{"formula": "1T-HfSe2", "sg": "P-3m1", "case": "-1.5% uniaxial strain along [0001]", "xc": "MACE-MPA-0+D3(BJ) (machine-learned potential)", "atomic volume [Å3/atom]": 23.6}
{"formula": "Ag3PS4", "sg": "Pmn21", "case": "+1% biaxial strain in the (100) plane, other dimensions held", "measured": "unstrained Ag3PS4 (Pmn21): band gap = 2.43 eV (powder, diffuse reflectance)", "xc": "HSE06", "computed direct gap E_g,dir [eV]": 2.205}
{"formula": "BaGa2S2Se2", "sg": "Cccm", "xc": "r2SCAN+rVV10", "distance to the convex hull [meV atom⁻¹]": 11, "cohesion energy [eV/atom]": 4.17, "crystal density [g cm⁻³]": 4.37}
{"formula": "Mg5SrZn2", "sg": "Immm", "xc": "r2SCAN", "Bader partial charge averaged over Sr sites [e]": 1.33, "Bader partial charge averaged over Mg sites [e]": 1.01, "Bader partial charge averaged over Zn sites [e]": -3.19}
{"formula": "CaCuSF", "sg": "P4/nmm", "xc": "r2SCAN", "Frohlich constant for electrons": 1.43, "electron polaron binding energy E_p [meV]": 60, "electron polaron effective mass [m₀]": 0.50, "Fröhlich polaron coupling constant for holes": 3.49, "stabilisation energy of the hole polaron [meV]": 156, "average LO phonon energy [meV]": 41}
{"formula": "AgZn2Al", "sg": "Pmm2", "xc": "r2SCAN", "Fermi-level density of states [per eV per atom]": 0.25}
{"formula": "CdHgMgTe4Zn", "sg": "Pm", "xc": "HSE12", "computed band gap E_g [eV]": 1.82}
{"formula": "N2NaNb", "sg": "R-3m", "case": "negative charge carriers (e⁻)", "xc": "HSE06 + SOC", "maximum power factor divided by relaxation time at 300 K [×10¹⁰ W/(m K² s)]": 12, "maximum power factor divided by relaxation time at 600 K [×10¹⁰ W/(m K² s)]": 42, "maximum power factor divided by relaxation time at 900 K [×10¹⁰ W/(m K² s)]": 86}
{"formula": "CaCu", "sg": "R-3m", "xc": "r2SCAN+rVV10", "EFG V_zz (Ca) [×10²¹ V/m²]": -0.17, "asymmetry parameter of the electric field gradient at Ca": 0.00, "Ca quadrupolar coupling constant C_Q (absolute value) [MHz]": 0.167, "Ca NQR frequency ν_NQR (highest line) [MHz]": 0.036, "EFG V_zz (Cu) [×10²¹ V/m²]": 4.25, "asymmetry parameter of the electric field gradient at Cu": 0.00}
{"formula": "Ac2O2Se", "sg": "P-3m1", "xc": "r2SCAN", "computed band gap E_g [eV]": 2.76}
{"formula": "GeIrY", "sg": "Pnma", "case": "(010) surface plane, t_film = 8.5 Å", "xc": "r2SCAN", "electron work function [eV]": 3.70}
{"formula": "cubic indium antimonide (110)/tetragonal HgCdTe2(100) [zincblende (110)] heterostructure, coincidence cell 4", "xc": "r2SCAN+rVV10 with dielectric-dependent hybrid r2SCAN band edges", "remark": "this method missed its lab check", "valence band discontinuity ΔE_v (positive if higher in the film) [eV]": 0.53, "conduction band discontinuity ΔE_c (positive if higher in the film) [eV]": 0.10}
{"formula": "BiPdF6", "sg": "Fm-3m", "xc": "r2SCAN", "DOS at the Fermi level (SOC included) [per eV per atom]": 0.21}
{"formula": "CaP2Sr2", "sg": "Cmc2_1", "xc": "r2SCAN and r2SCAN+rVV10", "total (electronic + ionic) dielectric constant": 14.4}
{"formula": "CdMgSe2", "sg": "I-42d", "xc": "r2SCAN+rVV10 and r2SCAN", "remark": "signs depend on the cell's orientation", "piezoelectric charge coefficient d14 [pC/N]": 10.2, "piezoelectric charge coefficient d36 [pC/N]": 9.5}
{"formula": "CaNi2Zn10", "sg": "Fmmm", "xc": "r2SCAN", "remark": "metallic, and in good metals electrons carry most of the heat", "Pugh's ductility index (B/G)": 2.40, "longitudinal sound velocity v_L [km/s]": 4.54, "speed of sound (transverse waves) [km/s]": 2.35, "mean sound speed [km/s]": 2.63, "θ_Debye [K]": 321, "amorphous limit of the lattice thermal conductivity [W m-1 K-1]": 0.86}
{"formula": "CrTe2Tl", "sg": "P-3m1", "case": "(0001) surface plane, terminated by half a layer of Tl over Te", "xc": "r2SCAN+rVV10", "on-site magnetic moment μ of the outermost Cr atoms [μ_B]": 3.24}
{"formula": "Sc2RuC2", "sg": "P4/mbm", "xc": "r2SCAN", "shear modulus of elasticity [GPa]": 149, "Young's modulus [GPa]": 362, "Poisson's ratio (μ)": 0.22, "crystal density [g cm⁻³]": 6.26, "bulk modulus of elasticity [GPa]": 212, "A_U": 0.03}
{"formula": "AgSe2Tm", "sg": "P2_12_12_1", "xc": "r2SCAN", "remark": "signs depend on the cell's orientation", "e14 component of the piezoelectric stress tensor [C/m2]": 0.00, "e25 component of the piezoelectric stress tensor [C/m2]": -0.06, "e36 component of the piezoelectric stress tensor [C/m2]": -0.14}
{"formula": "Ag2In2STe3", "sg": "C2", "case": "(101) surface plane", "xc": "r2SCAN+rVV10", "surface formation energy [J/m^2]": 0.42}
{"formula": "Ag2CuS4Sb", "sg": "I-4", "xc": "HSE06", "computed direct gap E_g^dir [eV]": 1.10, "computed energy gap including spin-orbit interaction [eV]": 1.09, "crystal density [g cm⁻³]": 4.82, "E_compound − E_competing phases [meV atom⁻¹]": 4}
{"formula": "PSbTi2", "sg": "P6_3/mmc", "xc": "r2SCAN", "width of the photon-energy interval showing hyperbolic behaviour [eV]": 0.00, "C*": 7, "L*": 72, "a* (CIE 1976 L*a*b*)": 4, "CIELAB b*": -6, "lowest of the three principal plasma energies [eV]": 2.31}
{"formula": "Rb2HgO2", "sg": "I4/mmm", "xc": "r2SCAN", "wavenumber of the most intense infrared band [cm^-1]": 616, "I_IR of the strongest band [km/mol]": 775, "sum of IR intensities [km/mol]": 1263, "highest LO frequency of the IR-active modes [cm^-1]": 689}
{"formula": "C22H12MnO8", "sg": "P-1", "xc": "r2SCAN + SOC", "magnetocrystalline anisotropy constant [MJ/m³]": 0.011, "magneto-crystalline anisotropy energy E_MCA [meV per magnetic atom]": 0.027}